Calculated properties

1. InTl$_{3}$F$_{6}$ (Fm-3m): DFT-r2SCAN minimum indium–fluorine bond distance d$_{min}$ 2.07 Å, minimum thallium–fluorine bond distance d$_{min}$ 2.58 Å
2. HZO (Pc), defect pair of a H interstitial defect and an Y-for-Hf substitution, ordered alloy: DFT-r2SCAN pair binding energy for Y$_\text{Hf}$ (q = 0) + H$_\text{i}$ (q = +1) ⇌ (Y$_\text{Hf}$-H$_\text{i}$) (q = +1) (energy cost of separating the pair) 0.05 eV, pair binding energy for Y$_\text{Hf}$ (q = -1) + H$_\text{i}$ (q = +1) ⇌ (Y$_\text{Hf}$-H$_\text{i}$) (q = 0) (energy cost of separating the pair) 0.23 eV, pair binding energy for Y$_\text{Hf}$ (q = -1) + H$_\text{i}$ (q = -1) ⇌ (Y$_\text{Hf}$-H$_\text{i}$) (q = -2) (energy cost of separating the pair) 0.24 eV
3. eta-Sn$_{4}$Au (Ccce), applied [001]–[100] shear of +5.4%: LDA (VWN) DOS within ~0.2 eV of E$_{F}$ 0.452 states/eV per atom
4. In$_{2}$PSb (R3m): PET-OMAD-S+D3(BJ) (machine-learned potential) frequency of the lowest Γ-point optical mode (negative values denote imaginary frequencies) 24.66 cm-1
5. BaRuB$_{2}$O$_{6}$ (R-3): DFT-r2SCAN effective mass of electrons 4.80 m_e
6. RhSbP (P2$_{1}$/c): HSE06 + spin-orbit coupling Seebeck coefficient at zero doping and 600 K with 1/τ(E) ∝ DOS(E) 440 μV K⁻¹, Seebeck coefficient at zero doping and 900 K with 1/τ(E) ∝ DOS(E) 304 μV K⁻¹
7. AgVO$_{3}$·H$_{2}$O (Pnma): r2SCAN+rVV10 EFG tensor eigenvalue V$_{zz}$ for H 3.45 ×10²¹ V/m², electric field gradient asymmetry η at the hydrogen nucleus 0.12, H quadrupolar coupling constant C$_{Q}$ (absolute value) 0.239 MHz, highest-frequency H NQR line 0.186 MHz
8. AlIn$_{3}$Y$_{12}$ (P4/mmm): DFT-r2SCAN orbital-resolved DOS at E$_{F}$ for Y 4d (eV⁻¹ per Y atom) 0.80, orbital-resolved DOS at E$_{F}$ for In 5s (eV⁻¹ per In atom) 0.005, orbital-resolved DOS at E$_{F}$ for In 5p (eV⁻¹ per In atom) 0.18, orbital-resolved DOS at E$_{F}$ for Al 3p (eV⁻¹ per Al atom) 0.19
9. niobium ditelluride (Fmm2): DFT-HSE06 max abs(m) in Nb atomic spheres 0.69 μ_B
10. Co$_{3}$NiMgO$_{8}$ (R-3m), for T = 300 K: r2SCAN+U frequency at 50% cumulative lattice thermal conductivity for 100 nm grains 119 cm-1, frequency at 90% cumulative lattice thermal conductivity for 100 nm grains 290 cm-1
11. Pd$_{9}$SrSb$_{2}$ (I4$_{1}$/amd): DFT-r2SCAN ε$_{1}$ at 633 nm -5.7, imaginary permittivity ε″ at 633 nm 19
12. MgAg2GeS4 (P-42m): DFT (LDA) (remark: doubtful) hole eff. mass (directional harmonic avg.) 0.409 m_e
13. copper(II) sulfide (P-3m1), (0001) face: DFT-r2SCAN surface formation energy 0.13 J/m2
14. La$_{3}$SbO$_{7}$ (Cmcm): DFT-r2SCAN frequency of the highest phonon mode 707 cm-1, average phonon frequency 302 cm-1, equivalent Debye temperature for the first phonon frequency moment 579 K, widest gap in the phonon density of states 14 cm-1, ZPE 56.1 meV atom⁻¹, constant-volume specific heat capacity at 298 K 0.345 kJ/(kg K)
15. In$_{2}$SrP$_{2}$ (P6$_{3}$/mmc): r2SCAN + spin-orbit coupling (remark: The undoped crystal's own electrons and holes change the coefficient by 10 μV/K or more up to 10¹⁸ per cm³ at 900 K, and the second set's often at heavier doping and lower temperature too. Those values hang on the gap, and on giving electrons and holes the same relaxation time. r2SCAN usually makes a gap too narrow. HSE06 gives these bands a gap of 1.03 eV) Seebeck coefficient S of the undoped material at 600 K -43 μV K⁻¹
16. C4H8K2N4NiO10 (P21/c), (11-1) surface, ending in K (out of KHO) over O (out of CHON), half a plane of C2O2, H2O2, ON, KHO, C, CHN (out of CHON), HO (out of KHO) and HO: r2SCAN+U+rVV10 mean of the two principal surface stresses (tension positive) 0.1 N/m
17. gallium fluoride (Fd-3m): DFT-r2SCAN minimum gallium–fluorine bond distance d$_{min}$ 1.89 Å
18. double perovskite TaScBa$_{2}$O$_{6}$: Boltzmann equation in r2SCAN off-diagonal share of the lattice thermal conductivity at 300 K from r2SCAN Boltzmann transport 4.89 %, ratio of maximum to minimum directional lattice thermal conductivity at 300 K from the Boltzmann transport equation with the r2SCAN functional 1.00, smallest principal value of the lattice thermal conductivity tensor at 300 K from the Boltzmann transport equation with r²SCAN 7.54 W/m·K, mean fractional phonon linewidth at T = 300 K from r²SCAN Boltzmann transport calculations 1.78 %, average κ$_{L}$ (r2SCAN, 300 K) 7.54 W/m·K
19. zinc telluride (P6$_{4}$22), 8 GPa: SevenNet-l3i5 (machine-learned potential) atomic volume 23.6 Å³/atom [measured: ZnTe (F-43m) at ambient pressure: volume = 28.22 Å³/atom (diffraction)]
20. AuYS$_{2}$ (R-3m), P-for-S substitution: r2SCAN+rVV10 with HSE06 band edges N$_{unpaired}$ (q = +1) 2, N$_{unpaired}$ (q = 0) 1, N$_{unpaired}$ (q = -1) 0.00
21. Co3 O7 Ra2 Y1 (P2/m, monoclinic): r2SCAN+U EFG tensor eigenvalue V$_{zz}$ for Ra -24.5 ×10²¹ V/m², electric field gradient asymmetry η at the radium nucleus 0.59, EFG tensor eigenvalue V$_{zz}$ for Y -1.08 ×10²¹ V/m², electric field gradient asymmetry η at the yttrium nucleus 0.22
22. AuNi$_{2}$La$_{5}$ (I4/mcm): DFT-r2SCAN average net Bader charge per La atom 0.97 e, average net Bader charge per Ni atom -1.45 e, average net Bader charge per Au atom -1.94 e
23. Pu$_{5}$Si$_{3}$ (I4/mcm), neutral Si monovacancy, Wyckoff position 4a at (0, 0, 0.25), Si-rich limit: DFT-r2SCAN (remark: Another defect let the crystal relax to a form that is 8 meV per atom lower, so the crystal may be unstable, though in a metal so small a gain may come from the sampling of k-points) energy of formation 1.90 eV
24. Nb$_{2}$Ta$_{4}$Si$_{3}$C$_{3}$ (C2/c): DFT-r2SCAN atomic volume 13.8 Å³/atom
25. HfTi$_{5}$CN$_{5}$ (P3m1): r2SCAN+D3(BJ)-ATM theoretical band gap 0.00 eV
26. Hf$_{2}$MgC (P6$_{3}$/mmc): DFT-r2SCAN interband part of Im ε(ω) at a photon energy of 0.5 eV 28, interband part of Im ε(ω) at a photon energy of 0.75 eV 17, interband part of Im ε(ω) at a photon energy of 1 eV 20, interband part of Im ε(ω) at a photon energy of 1.25 eV 21, interband part of Im ε(ω) at a photon energy of 1.5 eV 17, interband part of Im ε(ω) at a photon energy of 2 eV 13
27. Ag$_{6}$AsCl$_{12}$ (R-3): r2SCAN+rVV10 formation enthalpy -0.65 eV per atom
28. AsSe$_{2}$ (C2/m), (31-2) face, Se-terminated, with Se and Se beneath: r2SCAN+rVV10 outward relaxation of surface Se atoms relative to the slab center 0.03 Å
29. Na3AsS3 (P213), interstitial S, in the growth that favours it most: r2SCAN with HSE06 band edges (remark: further charges may be stable) defect formation energy with E$_{F}$ halfway between the VBM and CBM 0.90 eV
30. Pb4CdF10 (R-3m): DFT-HSE06 theoretical band gap 5.13 eV
31. C$_{16}$H$_{14}$BaO$_{8}$ (C2/c): r2SCAN+rVV10 shifted to the HSE06 gap refractive index in the long-wavelength limit 1.73, ion-clamped dielectric constant 2.98, refractive index at 589 nm 1.77, long-wavelength birefringence 0.340, 589 nm birefringence 0.383, Abbe number 21
32. bilayer TaReTe4: r2SCAN+rVV10 (remark: this method failed a lab check: work of separation) energy per unit area required to separate the layers 0.343 J/m2